{"formula": "Ba4SiP4", "sg": "P-43n", "xc": "r2SCAN+rVV10", "atomic volume [Å³/atom]": 30.7}
{"formula": "L12 GeMn₃", "sg": "Pm-3m", "xc": "HSE12s", "remark": "doubtful", "atomic volume [Å³/atom]": 18.0}
{"formula": "ordered Ge₀.₇₅Si₀.₂₅", "sg": "Pmma", "case": "+1.5% (010) biaxial strain", "xc": "vdW-DF3-opt2", "atomic volume [Å³/atom]": 22.8}
{"formula": "double perovskite lanthanum magnesium titanate", "xc": "HSEsol", "atomic volume [Å³/atom]": 11.8, "measured": "volume = 12.10 Å³/atom (diffraction)"}
{"formula": "Ag₂CdGeTe₄", "sg": "I-42m", "xc": "r2SCAN-L", "atomic volume [Å³/atom]": 32.6}
{"formula": "InGa7Se7S", "sg": "P3m1", "xc": "PET-OMat-S+D3(BJ) (machine-learned potential)", "atomic volume [Å³/atom]": 24.7}
{"formula": "GaOTh", "sg": "R-3m", "xc": "DFT (PBEsol)", "atomic volume [Å³/atom]": 19.5}
{"formula": "Ag₄LaLi₃", "sg": "R-3m", "xc": "DFT (PBEsol)", "atomic volume [Å³/atom]": 18.9}